| Crystal | Symmetry | System | Method | Remark | Result | measured |
|---|---|---|---|---|---|---|
| gamma-bismuth triborate | P21/c, no. 14 | B monovacancy (VB), Wyckoff 4e, x = 0.32, y = 0.66, z = 0.79 | r2SCAN with HSE06 band edges | - | transition level ε(3+/1+) measured from the VBM 0.77 eV; transition level ε(3+/1+) measured down from the CBM 4.16 eV; transition level ε(1+/0) measured from the VBM 1.48 eV; transition level ε(1+/0) measured down from the CBM 3.45 eV | - |
| Tm2TeS2 | Immm, no. 71 | - | hybrid DFT (HSE06) | 4f levels left out | theoretical band gap 2.46 eV | - |
| SrCeS2F | P4/nmm, no. 129 | - | DFT (r2SCAN) | - | Sr–F nearest-neighbor distance 2.48 Å; Ce–S nearest-neighbor distance 2.57 Å | - |
| rhombohedral bismuth | R-3m, no. 166 | holes in the valence band | r2SCAN + spin-orbit coupling | The undoped crystal's own electrons and holes change the coefficient by 10 μV/K or more up to 10¹⁹ per cm³ at 300 K, up to 10²⁰ at 600 K and up to 10²⁰ at 900 K, and the second set's often at heavier doping and lower temperature too. Those values, of which some even have their sign reversed, hang on the overlap, and on giving electrons and holes the same relaxation time. r2SCAN can close a real gap. HSE06 gives these bands no gap | Seebeck coefficient α for a doping density of 1e+18/cm³ at 600 K -30 μV K⁻¹; Seebeck coefficient α for a doping density of 1e+19/cm³ at 600 K -5 μV K⁻¹; Seebeck coefficient α for a doping density of 1e+20/cm³ at 600 K 180 μV K⁻¹; Seebeck coefficient α for a doping density of 1e+21/cm³ at 600 K 122 μV K⁻¹ | - |
| Na2W4O13 (sodium tetratungstate) | P-1, no. 2 | - | DFT (r2SCAN) | - | atomic volume 12.7 A^3/atom | - |
| CsGaUBr6 | P-31c, no. 163 | - | r2SCAN+U | - | magnetization M 0.22 μ_B/atom | - |
| Cu2ZnSiSe4 | Pmn21 | electrons | r2SCAN + spin-orbit coupling | - | Seebeck coefficient α for a doping density of 1e+18/cm³ at 300 K -247 μV K⁻¹; Seebeck coefficient α for a doping density of 1e+19/cm³ at 300 K -91 μV K⁻¹; Seebeck coefficient α for a doping density of 1e+20/cm³ at 300 K -34 μV K⁻¹ | - |
| SrNi2 | C2/m, no. 12 | - | DFT (r2SCAN) | - | width of the hyperbolic frequency range 0.00 eV; ⟨ε_2^inter⟩ (800–2500 nm) 36 | - |
| KLiPdF5 | C2/c, no. 15 | - | DFT (r2SCAN) | - | energy above the hull (EAH) 35 meV atom⁻¹; cohesive energy of the solid 3.70 eV atom⁻¹; density ρ 3.39 g cm⁻³ | - |
| trigonal strontium digermanide | - | CB electrons | r2SCAN + spin-orbit coupling | The undoped crystal's own electrons and holes change the coefficient by 10 μV/K or more up to 10²¹ per cm³ at 300 K, up to 10²¹ at 600 K and up to 10²¹ at 900 K, and the second set's often at heavier doping and lower temperature too. Those values hang on the overlap, and on giving electrons and holes the same relaxation time. r2SCAN can close a real gap. HSE06 gives these bands no gap | peak τ-scaled power factor σS²/τ at 300 K 8.5 ×10¹⁰ W/(m K² s); peak τ-scaled power factor σS²/τ at 600 K 36 ×10¹⁰ W/(m K² s); peak τ-scaled power factor σS²/τ at 900 K 72 ×10¹⁰ W/(m K² s) | - |
| ordered SnAs0.2P0.8 | Immm, no. 71 | - | DFT (r2SCAN) | - | theoretical band gap 0.00 eV | - |
| FeNi2CuN | P4/mmm, no. 123 | - | DFT (r2SCAN) | - | magnetization M 0.65 μ_B/atom | - |
| PbSO3 (lead sulfite) | Pnma, no. 62 | - | hybrid DFT (HSE06) | - | ε_∞ 3.95; index of refraction 1.99; n_max − n_min 0.022; sub-bandgap reflectance 0.109; electronic polarisability 8.78 Å³ per formula unit | PbSO3 (P21/m): refractive index = 2.052 (at 589 nm, immersion liquids) |
| ZrIr3(111) (Pm-3m)/Ba3V2O8(0001) (R-3m) junction | - | - | r2SCAN+rVV10 | - | minimum distance across the interface d_min 2.18 Å; interface dipole 3.49 eV | - |
| PtSnSe | Pca21, no. 29 | - | the study of doping limits (r2SCAN+rVV10, against HSE06's band edges) | - | p-type doping limit above the VBM -0.45 eV; n-type Fermi-level limit below E_C -0.97 eV | - |
| CaTi3In2 | P4/mmm, no. 123 | - | DFT (r2SCAN) | - | E_form -0.26 eV atom⁻¹ | - |
| K2Cu2(SO4)3 | P212121, no. 19 | - | r2SCAN+U | - | energy above the hull (EAH) 0.0 meV atom⁻¹; density ρ 3.05 g cm⁻³ | - |
| NbIr3 | Pm-3m, no. 221 | under 2 GPa pressure | hybrid DFT (HSE06) | - | atomic volume 14.5 A^3/atom | NbIr3 (Pm-3m) at ambient pressure: volume = 14.75 Å³/atom (diffraction) |
| MgV3O7 | Pnma, no. 62 | - | r2SCAN+U | - | m_e* (DOS) 20 m_0; effective density of states in the conduction band at 300 K 2.2e+21 per cm³; splitting between the lowest CB and the next like-spin CB 0.00 eV; hole density-of-states effective mass 24 m_0; 300 K effective density of valence-band states N_V 2.9e+21 per cm³; valence-band separation E_v1 − E_v2 within the VBM spin channel 0.00 eV | - |
| Sc2At2Cl | C2/m | - | r2SCAN+rVV10 | - | chlorine electric field gradient (V_zz) -2.69 ×10²¹ V/m²; (V_xx − V_yy)/V_zz at the Cl site 0.44; modulus of the chlorine nuclear quadrupole coupling e²Qq/h 5.31 MHz; highest pure quadrupole resonance frequency of chlorine 2.74 MHz | - |
| Sc3Au4Zn2In2 | P-3m1, no. 164 | - | DFT (r2SCAN) | - | real part of the dielectric constant at a wavelength of 633 nm -8.3; imaginary part of the dielectric constant at a wavelength of 633 nm 15 | - |
| PdAsSe | P213 | - | DFT (PBEsol) | - | bulk modulus B 114 GPa | - |
| ScIr7 | Fm-3m | - | DFT (r2SCAN) | metallic, and in good metals electrons carry most of the heat | bulk-to-shear modulus ratio 1.61; longitudinal sound velocity v_L 5.45 km s⁻¹; shear-wave speed c_s 3.18 km s⁻¹; average elastic wave velocity v_m 3.53 km s⁻¹; Debye temperature 430 K; minimum lattice contribution to the thermal conductivity 1.1 W m⁻¹ K⁻¹ | - |
| ordered Na0.25Li0.75Cl0.75Br0.25 | Pm-3m, no. 221 | - | BEEF-vdW | - | Li4Cl3Br–Na4Cl3Br mixing energy (Pm-3m endmembers as reference) 19.27 meV atom⁻¹; Poisson's ratio ν_H in the Hill approximation 0.228; longitudinal sound speed in the polycrystalline material 4.740 km s⁻¹; transverse elastic wave velocity in the polycrystal 2.814 km s⁻¹; Θ_D (elastic) 343.4 K | - |